Simulation summary

V₄Fe₂Si₅ (Ibam) / r2SCAN / ΔE_hull 20 meV atom⁻¹ / atomisation energy per atom 5.13 eV atom⁻¹ / DOS at EF 0.57 per eV per atom / band-structure Sommerfeld coefficient γ_band 14.9 mJ/(mol K²) / volumetric mass density 5.58 g cm⁻³
La3PdSn3Ge2 (P-62m) / r2SCAN / ΔE_hull 82 meV atom⁻¹ / atomisation energy per atom 4.51 eV atom⁻¹ / DOS at EF 0.48 per eV per atom / band-structure Sommerfeld coefficient γ_band 10.17 mJ/(mol K²) / volumetric mass density 7.39 g cm⁻³ / ΔEf with SOC -0.800 eV atom⁻¹
RbPSe₂S (Immm) / r2SCAN+rVV10 / lattice vibrational entropy at 50 K 41.5 J/(mol K) / lattice vibrational entropy at 100 K 88.0 J/(mol K) / lattice vibrational entropy at 200 K 151.5 J/(mol K) / lattice vibrational entropy at 298 K 195.0 J/(mol K) / lattice vibrational entropy at 600 K 277.0 J/(mol K) / lattice vibrational entropy at 1000 K 340.0 J/(mol K)
Na₂ZnSn₂S₆ (Fdd2) / r2SCAN+rVV10 / CV at 50 K 84 J/(mol K) / CV at 100 K 158 J/(mol K) / CV at 200 K 228 J/(mol K) / CV at 298 K 251 J/(mol K) / CV at 600 K 268 J/(mol K) / CV at 1000 K 272 J/(mol K)
Hf₃Fe₂In (P4/mmm), (101)-oriented surface, 11.7 Å film / PBEsol+DMFT / linear specific heat coefficient γ 18.918 mJ/(mol K²)
RhPt₂Sn (P4/mmm) / PBEsol+DMFT / linear specific heat coefficient γ 7.088 mJ/(mol K²)
Ba3CaB24 (P4/mmm) / r2SCAN / ΔE_hull 4 meV atom⁻¹ / atomisation energy per atom 6.09 eV atom⁻¹ / DOS at EF 0.011 per eV per atom / band-structure Sommerfeld coefficient γ_band 0.8 mJ/(mol K²) / volumetric mass density 3.89 g cm⁻³
LaInSn₆ (P4/mmm) / r2SCAN / ΔE_hull 140 meV atom⁻¹ / atomisation energy per atom 3.39 eV atom⁻¹ / DOS at EF 0.42 per eV per atom / band-structure Sommerfeld coefficient γ_band 7.92 mJ/(mol K²) / volumetric mass density 7.31 g cm⁻³ / ΔEf with SOC -0.157 eV atom⁻¹
3R-MoSe₂ / r2SCAN+rVV10 / lattice vibrational entropy at 50 K 6.6 J/(mol K) / lattice vibrational entropy at 100 K 24.6 J/(mol K) / lattice vibrational entropy at 200 K 60.3 J/(mol K) / lattice vibrational entropy at 298 K 86.4 J/(mol K) / lattice vibrational entropy at 600 K 136.2 J/(mol K) / lattice vibrational entropy at 1000 K 174.0 J/(mol K); vs experiment: MoSe2 (P63/mmc): standard entropy = 89.07 J/(mol K) (298.15 K, adiabatic calorimetry)
PtGa crystal / r2SCAN / relative volume change upon formation from the pure elements -13.7 % / energy of formation ΔEf -130.4 kJ/mol / decomposition energy (compound minus competing phases) -11.0 kJ/mol / Young modulus 168 GPa / bulk modulus 191 GPa / shear modulus 62 GPa
TaMn₂Fe₅ (I4/mmm) / r2SCAN / atomisation energy per atom 4.65 eV atom⁻¹ / DOS at EF 0.63 per eV per atom / band-structure Sommerfeld coefficient γ_band 11.84 mJ/(mol K²) / volumetric mass density 9.13 g cm⁻³ / ΔEf with SOC 0.064 eV atom⁻¹
CuAsSe₄ (C2/m) / PBEsol+DMFT / linear specific heat coefficient γ 7.380 mJ/(mol K²)
TaNi₁₅Sb₄ (P4/mmm) / r2SCAN / ΔE_hull 36 meV atom⁻¹ / atomisation energy per atom 4.53 eV atom⁻¹ / DOS at EF 0.68 per eV per atom / band-structure Sommerfeld coefficient γ_band 32.2 mJ/(mol K²) / volumetric mass density 10.29 g cm⁻³ / ΔEf with SOC -0.133 eV atom⁻¹
SrRhCu (Imma) / r2SCAN / ΔE_hull 15 meV atom⁻¹ / atomisation energy per atom 3.91 eV atom⁻¹ / DOS at EF 0.63 per eV per atom / band-structure Sommerfeld coefficient γ_band 4.44 mJ/(mol K²) / volumetric mass density 7.60 g cm⁻³
AuRhTe₄ (P2/m) / r2SCAN+rVV10 / ΔE_hull 0.0 meV atom⁻¹ / atomisation energy per atom 3.57 eV atom⁻¹ / DOS at EF 0.22 per eV per atom / band-structure Sommerfeld coefficient γ_band 3.18 mJ/(mol K²) / volumetric mass density 8.52 g cm⁻³ / ΔEf with SOC -0.294 eV atom⁻¹
SrZn₂GaSn (I4mm) / r2SCAN / ΔE_hull 11 meV atom⁻¹ / atomisation energy per atom 2.58 eV atom⁻¹ / DOS at EF 0.23 per eV per atom / band-structure Sommerfeld coefficient γ_band 2.75 mJ/(mol K²) / volumetric mass density 6.10 g cm⁻³ / ΔEf with SOC -0.416 eV atom⁻¹
ScMgZn₄ (P6/mmm) / r2SCAN / ΔE_hull 0.0 meV atom⁻¹ / atomisation energy per atom 2.23 eV atom⁻¹ / DOS at EF 0.47 per eV per atom / band-structure Sommerfeld coefficient γ_band 6.60 mJ/(mol K²) / volumetric mass density 5.45 g cm⁻³
Cr₄N (Pm3̄m) / PBEsol+DMFT / linear specific heat coefficient γ 31.550 mJ/(mol K²)
TaNb₂Mo₂ (Cmcm) / r2SCAN / ΔE_hull 9 meV atom⁻¹ / atomisation energy per atom 6.55 eV atom⁻¹ / DOS at EF 0.75 per eV per atom / band-structure Sommerfeld coefficient γ_band 8.90 mJ/(mol K²) / volumetric mass density 10.97 g cm⁻³ / ΔEf with SOC -0.134 eV atom⁻¹
Mg2AgAu4Al (R-3m) / r2SCAN / ΔE_hull 1 meV atom⁻¹ / atomisation energy per atom 3.39 eV atom⁻¹ / DOS at EF 0.25 per eV per atom / band-structure Sommerfeld coefficient γ_band 4.80 mJ/(mol K²) / volumetric mass density 11.83 g cm⁻³ / ΔEf with SOC -0.453 eV atom⁻¹
UFe₂Ge₂ (I4/mmm) / r2SCAN / lattice vibrational entropy at 50 K 26.5 J/(mol K) / lattice vibrational entropy at 100 K 69.0 J/(mol K) / lattice vibrational entropy at 200 K 136.5 J/(mol K) / lattice vibrational entropy at 298 K 182.0 J/(mol K) / lattice vibrational entropy at 600 K 266.5 J/(mol K) / lattice vibrational entropy at 1000 K 329.5 J/(mol K)
ZnAl₄ON₄ (R3m) / r2SCAN, harmonic / upper-to-lower edge frequency ratio of the lowest phonon band gap (r2SCAN, 1 if no gap) 1.07 / zero-point energy (r2SCAN) 91.2 meV atom⁻¹ / r2SCAN vibrational entropy at 298 K 122 J/(mol K)
K₃Pt₂O₄ (Cmcm) / r2SCAN / CV at 50 K 57.6 J/(mol K) / CV at 100 K 112.5 J/(mol K) / CV at 200 K 165.6 J/(mol K) / CV at 298 K 190.8 J/(mol K) / CV at 600 K 214.2 J/(mol K) / CV at 1000 K 220.5 J/(mol K)
Rb₂BeF₄ (Pnma) / r2SCAN / lattice vibrational entropy at 50 K 30.8 J/(mol K) / lattice vibrational entropy at 100 K 82.6 J/(mol K) / lattice vibrational entropy at 200 K 158.9 J/(mol K) / lattice vibrational entropy at 298 K 212.8 J/(mol K) / lattice vibrational entropy at 600 K 321.3 J/(mol K) / lattice vibrational entropy at 1000 K 406.7 J/(mol K)
SrAgSn (P6̄m2) / r2SCAN / ΔE_hull 20 meV atom⁻¹ / atomisation energy per atom 3.20 eV atom⁻¹ / DOS at EF 0.26 per eV per atom / band-structure Sommerfeld coefficient γ_band 1.86 mJ/(mol K²) / volumetric mass density 6.28 g cm⁻³ / ΔEf with SOC -0.559 eV atom⁻¹
Ni₄Sb₃Te₅ (R3) / r2SCAN / ΔE_hull 65 meV atom⁻¹ / atomisation energy per atom 3.31 eV atom⁻¹ / DOS at EF 0.51 per eV per atom / band-structure Sommerfeld coefficient γ_band 14.5 mJ/(mol K²) / volumetric mass density 8.03 g cm⁻³ / ΔEf with SOC -0.175 eV atom⁻¹
RhPt (P4/mmm) / PBEsol+DMFT / linear specific heat coefficient γ 9.724 mJ/(mol K²)
Ca2MgAsN (P4/mmm) / r2SCAN / ΔE_hull 40 meV atom⁻¹ / atomisation energy per atom 3.87 eV atom⁻¹ / DOS at EF 0.005 per eV per atom / band-structure Sommerfeld coefficient γ_band 0.060 mJ/(mol K²) / volumetric mass density 3.35 g cm⁻³
Ba₂AuNiSb₂ (P6̄m2) / PBEsol+DMFT / linear specific heat coefficient γ 35.892 mJ/(mol K²)
Zr₆PdAs₂ (P6̄2m) / r2SCAN / ΔE_hull 40 meV atom⁻¹ / atomisation energy per atom 5.72 eV atom⁻¹ / DOS at EF 0.73 per eV per atom / band-structure Sommerfeld coefficient γ_band 15.39 mJ/(mol K²) / volumetric mass density 7.36 g cm⁻³
TiZnIn₂ (P4/mmm), on the lattice of ScZnIn2 / PBEsol+DMFT / linear specific heat coefficient γ 4.544 mJ/(mol K²)
InAl2SnSe6 (C2/c) / r2SCAN+rVV10 / ΔE_hull 81 meV atom⁻¹ / atomisation energy per atom 3.69 eV atom⁻¹ / DOS at EF 0.22 per eV per atom / band-structure Sommerfeld coefficient γ_band 5.2 mJ/(mol K²) / volumetric mass density 4.98 g cm⁻³ / ΔEf with SOC -0.705 eV atom⁻¹